DFT results

V4Cr2C3S3 (C2/c) | DFT (r2SCAN) | atomic volume 11.5 Å³/atom
Sc3In2GaN6 (scandium indium gallium nitride) (P3m1) | DFT-PBEsol | atomic volume 14.1 Å³/atom
Zn2WO4 (zinc tungsten oxide) (C2/c) | DFT (r2SCAN) | atomic volume 13.4 Å³/atom
SrNi4As3 (strontium nickel arsenide) (P4/mmm) | DFT (r2SCAN) | atomic volume 16.6 Å³/atom
hexagonal WSi2 (P6_222), (10-10) biaxial strain, ε = +1% | r2SCAN+D3(BJ) | atomic volume 13.4 Å³/atom; vs expt.: unstrained WSi2 (I4/mmm): volume 13.48 Å³/atom (diffraction)
CaF2 (Fm-3m), -1.5% biaxial strain in the (110) plane | MACE-MPA-0 (machine-learned potential) | atomic volume 13.9 Å³/atom; vs expt.: unstrained CaF2 (Fm-3m): volume 13.58 Å³/atom (diffraction)
Fe2GaB2 (P2/m) | DFT-PBEsol (remark: doubtful: it relaxed to a cell whose proportions differ from the given one's by over 8%) | atomic volume 9.0 Å³/atom
Ba3MgAs2F2 (P-1) | DFT (r2SCAN) | atomic volume 26.6 Å³/atom
FeNi4Ir intermetallic (Cmmm) | DFT (r2SCAN) | atomic volume 11.5 Å³/atom
Ga4AlBAs6 (P3m1) | GFN1-xTB (tight binding) | atomic volume 21.8 Å³/atom
Ti2NbPt3 intermetallic (Imma) | DFT (r2SCAN) | atomic volume 15.6 Å³/atom
Cu2ZnSnSe4 (P-42m) | hybrid DFT (HSE06) | atomic volume 23.4 Å³/atom; vs expt.: Cu2ZnSnSe4 (I-42m): volume 22.93 Å³/atom (diffraction)